Computed values

| Compound | Space group | System | Functional | Result | experiment |
|---|---|---|---|---|---|
| SrPdO₃ | Pm3̄m | NSP calculation | r2SCAN | crystallographic density D_x 6.43 g cm⁻³; E_coh 4.35 eV per atom; density of states at the Fermi level 1.06 per eV per atom | - |
| K₂OsTaO₆ | P4/mmm | - | r2SCAN | crystallographic density D_x 7.39 g cm⁻³; E_coh 5.67 eV per atom | - |
| Ca2OF2 | P-3m1 | - | r2SCAN | crystallographic density D_x 3.28 g cm⁻³; E_compound − E_competing phases 62 meV/atom; E_coh 5.53 eV per atom | - |
| Eu₂CdN₂ | I4/mmm | - | r2SCAN | crystallographic density D_x 8.32 g cm⁻³; E_compound − E_competing phases 72 meV/atom; E_coh 3.81 eV per atom; density of states at the Fermi level 1.06 per eV per atom | - |
| Nb₆SnSb | Pm3̄ | - | PBE | crystallographic density D_x 8.86 g cm⁻³; E_compound − E_competing phases -2 meV/atom; E_coh 6.21 eV per atom; density of states at the Fermi level 1.20 per eV per atom | - |
| Ba₂AsI | R3̄m | - | r2SCAN | crystallographic density D_x 4.68 g cm⁻³; E_coh 3.81 eV per atom | - |
| bct elemental tin | I4/mmm | - | PBEsol | crystallographic density D_x 7.457 g cm⁻³; average nearest-neighbor distance ⟨d_NN⟩ 3.285 Å; a 3.495 Å; lattice parameter c 4.327 Å; average Sn-site bond length (12 nearest neighbors) 3.355 Å | a = 3.182, c = 5.831 Å (diffraction); Sn (white tin, I41/amd): density 7.3 g/cm³ (293 K) |
| NaGaCl₄ (sodium tetrachlorogallate) | P2₁2₁2₁ | - | r2SCAN+rVV10 | crystallographic density D_x 2.61 g cm⁻³; E_compound − E_competing phases -63 meV/atom; E_coh 3.26 eV per atom | - |
| GdBiI6 | P-31c | - | r2SCAN+rVV10 | crystallographic density D_x 5.44 g cm⁻³; E_compound − E_competing phases 2 meV/atom; E_coh 3.00 eV per atom | - |
| As₈S₉Cl₂ | Cm | - | r2SCAN+D4 | crystallographic density D_x 3.12 g cm⁻³; E_compound − E_competing phases 34 meV/atom | - |
| spinel dimagnesium silicate | - | - | r2SCAN | crystallographic density D_x 3.57 g cm⁻³; E_compound − E_competing phases 55 meV/atom; E_coh 5.80 eV per atom | density 3.562 g/cm³ (ringwoodite) |
| La₃Rh₃Ge₂Si | Pmmn | NSP calculation | r2SCAN+rVV10 | crystallographic density D_x 7.82 g cm⁻³; E_coh 5.77 eV per atom; density of states at the Fermi level 0.649 per eV per atom | - |